{"formula": "antifluorite Rb₂Te", "xc": "PET-OMAD-S (machine-learned potential)", "lowest optical-branch frequency at the BZ center (negative for an imaginary mode) [cm⁻¹]": 71.49, "coefficient of linear expansion at 300 K averaged over the three principal axes [×10⁻⁶ K⁻¹]": 36.02, "Grüneisen coefficient at a temperature of 300 K": 1.592, "heat capacity Cp at 300 K [J/(mol K)]": 78.00, "entropy S at T = 298.15 K [J/(mol K)]": 166.71}
{"formula": "Ru", "xc": "DFT (LDA)", "lowest optical-branch frequency at the BZ center (negative for an imaginary mode) [cm⁻¹]": 198.9, "coefficient of linear expansion at 300 K averaged over the three principal axes [×10⁻⁶ K⁻¹]": 5.533, "basal-plane linear expansion coefficient α⊥ at 300 K [×10⁻⁶ K⁻¹]": 4.999, "linear thermal expansion coefficient parallel to the c axis at 300 K [×10⁻⁶ K⁻¹]": 6.601, "Grüneisen coefficient at a temperature of 300 K": 2.073, "heat capacity Cp at 300 K [J/(mol K)]": 23.71, "experiment": "linear thermal expansion coefficient = 6.4 10⁻⁶/K (polycrystal, 298 K, CRC Handbook value), linear thermal expansion coefficient = 6.7 10⁻⁶/K (hcp, in the basal plane, 300 K), linear thermal expansion coefficient = 8.8 10⁻⁶/K (hexagonal, along c, 323 K), heat capacity = 24.1 J/(mol K) (hcp, at 0 or 20 C, source inconsistent)"}
{"formula": "AuCd-type MoPt", "xc": "DFT-PBEsol", "lowest optical-branch frequency at the BZ center (negative for an imaginary mode) [cm⁻¹]": 97.39, "coefficient of linear expansion at 300 K averaged over the three principal axes [×10⁻⁶ K⁻¹]": 6.528, "Grüneisen coefficient at a temperature of 300 K": 2.237, "heat capacity Cp at 300 K [J/(mol K)]": 48.70, "entropy S at T = 298.15 K [J/(mol K)]": 65.24}
{"formula": "GeSi3", "sg": "P-4m2", "xc": "PET-OMAD-S (machine-learned potential)", "lowest optical-branch frequency at the BZ center (negative for an imaginary mode) [cm⁻¹]": 114.0, "coefficient of linear expansion at 300 K averaged over the three principal axes [×10⁻⁶ K⁻¹]": 2.739, "basal-plane linear expansion coefficient α⊥ at 300 K [×10⁻⁶ K⁻¹]": 2.829, "linear thermal expansion coefficient parallel to the c axis at 300 K [×10⁻⁶ K⁻¹]": 2.559, "Grüneisen coefficient at a temperature of 300 K": 0.402, "heat capacity Cp at 300 K [J/(mol K)]": 83.56}
{"formula": "ScCo2Si2", "sg": "I4/mmm", "xc": "PET-OMAD-S (machine-learned potential)", "lowest optical-branch frequency at the BZ center (negative for an imaginary mode) [cm⁻¹]": 196.6, "coefficient of linear expansion at 300 K averaged over the three principal axes [×10⁻⁶ K⁻¹]": 8.413, "Grüneisen coefficient at a temperature of 300 K": 1.542, "heat capacity Cp at 300 K [J/(mol K)]": 106.95, "entropy S at T = 298.15 K [J/(mol K)]": 109.25}
{"formula": "CrB-type CaSi", "xc": "DFT-PBEsol", "lowest optical-branch frequency at the BZ center (negative for an imaginary mode) [cm⁻¹]": 151.1, "coefficient of linear expansion at 300 K averaged over the three principal axes [×10⁻⁶ K⁻¹]": 12.77, "Grüneisen coefficient at a temperature of 300 K": 1.303, "heat capacity Cp at 300 K [J/(mol K)]": 46.92, "entropy S at T = 298.15 K [J/(mol K)]": 56.14, "experiment": "heat capacity = 46.42 J/(mol K) (orthorhombic, 298.15 K), standard entropy = 45.2 J/(mol K) (orthorhombic, 298 K)"}
{"formula": "NaInSe₂", "sg": "R-3m", "xc": "PET-OMAD-S (machine-learned potential)", "lowest optical-branch frequency at the BZ center (negative for an imaginary mode) [cm⁻¹]": 92.90, "coefficient of linear expansion at 300 K averaged over the three principal axes [×10⁻⁶ K⁻¹]": 19.01, "basal-plane linear expansion coefficient α⊥ at 300 K [×10⁻⁶ K⁻¹]": 18.74, "linear thermal expansion coefficient parallel to the c axis at 300 K [×10⁻⁶ K⁻¹]": 19.55, "Grüneisen coefficient at a temperature of 300 K": 1.334, "heat capacity Cp at 300 K [J/(mol K)]": 98.88}
{"formula": "antifluorite Be₂B", "xc": "PET-OMAD-S (machine-learned potential)", "lowest optical-branch frequency at the BZ center (negative for an imaginary mode) [cm⁻¹]": 505.6, "coefficient of linear expansion at 300 K averaged over the three principal axes [×10⁻⁶ K⁻¹]": 6.106, "Grüneisen coefficient at a temperature of 300 K": 0.788, "heat capacity Cp at 300 K [J/(mol K)]": 45.75, "entropy S at T = 298.15 K [J/(mol K)]": 25.734}